Crystal & Space group & System & Functional & Result & experimental value \\
\hline
CoB₂S₄O₁₆ & P2₁/c & (102̄) slab, terminated by half a layer of O, with half a layer of O and S beneath, from the bulk band edges & r2SCAN+U & surface electron affinity 5.2 eV & - \\
CsMnBr₃ & P6₃/mmc & - & r2SCAN+U+rVV10 and HSE06 & highest polar longitudinal frequency 216 cm-1 & - \\
Au₁₄SnSb & Amm2 & - & DFT (r2SCAN) & resistivity times mean free path along worst axis 13.3 ×10⁻¹⁶ Ω m² & - \\
BaPtP & P-6m2 & - & DFT (r2SCAN) & mean Bader basin volume (Ba) 25.5 Å³; mean Bader basin volume (Pt) 25.5 Å³; mean Bader basin volume (P) 21.8 Å³ & - \\
cubic HgTe & F4̄3m & - & DFT (LDA) & volume 34 Å³/atom & volume 33.85 Å³/atom (diffraction) \\
VB₃ & R3̄m & - & r2SCAN+rVV10 & density of states within about 0.2 eV of the Fermi level 0.332 states/eV per atom & - \\
Zn4STe3 & Amm2 & Sb substituting for Te (site 1 of 2), 1 in 12 & DFT (r2SCAN) & lattice constant a 4.163 Å; lattice constant b 8.431 Å; lattice constant c 11.91 Å; mean distance from the doped site to its 4 nearest neighbours 2.584 Å; change in volume per atom -0.269 % & - \\
Cu2AuAl & Pmmn & - & DFT (r2SCAN) & bulk modulus 153 GPa & - \\